DFT results

When Fe5Si3 (iron silicide) [I4/mcm] is calculated with DFT-r2SCAN, the volume is 11 Å³/atom. When Fe5Si3 (P63/mcm) is measured, the volume is 11.58 Å³/atom (diffraction).
We ran DFT-r2SCAN on CsCoRu2O8 [R-3] and found that its Curie temperature is 408 K, its mean field temperature is 765 K, its Curie Weiss temperature is 765 K and its magnon bandwidth is 239 meV.
When Ca2AgZn4Al3 intermetallic [P-4m2] is calculated with DFT-r2SCAN, the width of hyperbolic range is 0.00 eV and the mean interband ε2 from 800 to 2500 nm is 27.
When BiAsSe3 [R3m] is calculated with r²SCAN shifted to the HSE06 gap + spin-orbit coupling, the computed onset above band gap is 0.10 eV, the onset of direct absorption at 10 per μm is 1.32 eV, the direct absorption at 589 nm is 65 per μm and the efficiency of an ideal solar cell 0.5 μm thick by direct absorption is 13.6 %.
When C27H24FeN2 [P1] is calculated with r²SCAN+rVV10, the electron mass (along a) is 2.0 m_e and the electron mass (at 21° from the normal to the ac plane) is 30 m_e.
When Tl2SCl6 [Immm] (keeping the K2SCl6 lattice) is calculated with DFT-r2SCAN, the lowest optical phonon at the zone centre (negative if imaginary) is 31.35 cm⁻¹.
We ran Stillinger-Weber (force field) on Cd3S2Se [Cc] and found that its volume is 26 Å³/atom.
When delafossite CuGaO2 [R-3m] is calculated with r²SCANh, the volume is 11 Å³/atom. When it is measured, the volume is 11.32 Å³/atom (diffraction).
When ZrPt2Si2 [P4/nmm] is calculated with DFT-PBEsol, the formation energy is -1.0 eV/atom.
When In7Ge3 (indium germanide) [I-4m2] is calculated with DFT-r2SCAN, the formation energy is 0.1 eV/atom.
When neutral Mo on the W site (site 2 of 3) in TaW5Mo6 intermetallic [Immm] (24-atom cell, chemical potentials of the pure elements) is calculated with DFT-r2SCAN, the formation energy is 0.0 eV.
We ran r²SCAN+U on BiCu3Co4O12 (bismuth copper cobalt oxide) [Im-3] and found that its mean electron effective mass is 2.20 m_e.
When HfP2O7 [P-1] is calculated with DFT-r2SCAN, the net magnetic moment is 0.0 μB/atom.
When Pd3Sn4 [C2/m] is calculated with DFT-r2SCAN, the density is 9.15 g/cm³, the energy above competing phases is 8 meV/atom, the cohesive energy is 4.04 eV/atom and the states at Fermi level is 0.32 per eV per atom.
We ran r²SCAN+rVV10 on Pt3GaO8 (platinum gallium oxide) [R-3m] and found that its net magnetic moment is 0.1 μB/atom.
We ran DFT-r2SCAN on Ru3Pt2NiAl2 intermetallic [P4/mmm] (shear strain of +3.6% between the [001] and [110] directions) and found that its density of states within about 0.2 eV of the Fermi level is 0.921 states/eV per atom, its energy relative to the unstrained cell is 9.401 meV/atom and its shear stress is 6.220 GPa.